Calculated properties

crystal, space group, system, functional, result, measured
FeMnAcBaO6, F-43m, "double counting: following, kelvin: 600", "PBEsol+DMFT at 600 K, paramagnetic", paramagnet's gap by DMFT 1.6 eV; paramagnet's largest lasting local moment along one axis by DMFT 4.6 μB; largest instantaneous local moment along one axis by DMFT 4.62 μB, -
CoScSi3, Cmmm, -, r²SCAN, density 4.15 g/cm³; energy above competing phases 19 meV/atom; cohesive energy 5.12 eV/atom; states at Fermi level 0.42 per eV per atom, -
Ag2PbHgCl6, R-3, no spin, r²SCAN+rVV10, density 5.31 g/cm³; cohesive energy 2.71 eV/atom, -
BiNaO2, C2/c, -, r²SCAN+D3, total width of the hyperbolic ranges 392 cm⁻¹; lowest optical vibration 78 cm⁻¹, -
Co3FeYB, P6/mmm, -, r²SCAN, density 7.31 g/cm³; cohesive energy 5.11 eV/atom, -
rock-salt YS, Fm-3m, -, r²SCAN, phonon-limited resistivity at 300 K 25.8 μΩ cm, -
PdTi2Si3, C222, lattice fixed to that of Ti2GeSi3, GGA-PBEsol, calculated band gap 0.00 eV, -
AuKO2, Cmcm, temperature: 300, r²SCAN, share of the heat-carrying phonons' scattering that is by four-phonon collisions at 300 K by the Boltzmann equation in r2SCAN 14 %; free path beyond which half of the heat is carried at 300 K by the Boltzmann equation in r2SCAN 12.5 nm, -
hcp Ag, -, -, GGA-PBEsol, phonon-limited resistivity at 300 K 2.0 μΩ cm, Ag (Fm-3m): resistivity = 1.63 μΩ cm (293 K)
La4PbI5, C2/m, -, r²SCAN+rVV10, density 5.84 g/cm³; energy above competing phases 28 meV/atom; cohesive energy 4.15 eV/atom; states at Fermi level 0.55 per eV per atom, -
Ti2Na2Sb2O, I4/mmm, -, r²SCAN, formation energy -1.26 eV per atom, -
ordered Na0.5Li1.5O, Pn-3m, -, GGA-PBEsol, density 2.108 g/cm³; mean distance to the nearest neighbour 2.132 Å; lattice constant a 4.925 Å; mean distance from Li to its 4 nearest neighbours 2.132 Å; mean distance from Na to its 4 nearest neighbours 2.132 Å, -
Mg3Er2Ca2, I4/mmm, -, GGA-PBE, density 3.84 g/cm³; energy above competing phases 25 meV/atom; states at Fermi level 1.10 per eV per atom, -
"niobium-doped WS2 with a dopant concentration of 10^20.7 cm⁻³, grown at 1100 °C and anion share 1", -, -, VASP (PBEsol), log10 of the holes per cm³ 20.70; supersaturation -0.127 eV, -
TaNaCl6, R-3, -, GGA-PBE, magnetic moment 0.00 μB per atom, -
Cu2Co3LaAs3, Cmcm, NSP calculation, r²SCAN, formation energy -0.36 eV per atom, -
CsSO3F, Ima2, -, HSE, formation energy -1.92 eV per atom, -
VBr3, C2/m, "u: 5.4, double counting: following, kelvin: 600", "PBEsol+DMFT at 600 K with U = 5.4 eV, paramagnetic", paramagnet's gap by DMFT 0.4 eV; paramagnet's largest lasting local moment along one axis by DMFT 2.1 μB; largest instantaneous local moment along one axis by DMFT 2.32 μB, -
CuIrMo2, Pmm2, -, RPBE, density of states within about 0.2 eV of the Fermi level 0.697 states/eV per atom; mean Fermi velocity 3.934 10⁵ m/s, -
AcSCl, P4/nmm, -, HSE, calculated least direct gap 4.44 eV, -
Fe4ScLu, F-43m, -, r²SCAN, volume 15.1 Å³ per atom, -
SnMgLi2S4, P4122, -, r²SCAN, magnetic moment 0.00 μB per atom, -
YInSc5N7, Cm, +1% biaxial strain in the (001) plane, GLLB-SC, calculated band gap 1.83 eV, -
InBr, I41/amd, -, HSE06+D3, calculated least direct gap 1.58 eV; density 5.26 g/cm³, "InBr (Cmcm): smallest direct gap = 2.33 eV (2 K, polarised reflection); InBr (orthorhombic, Cmcm): density = 4.96 g/cm³ (298 K)"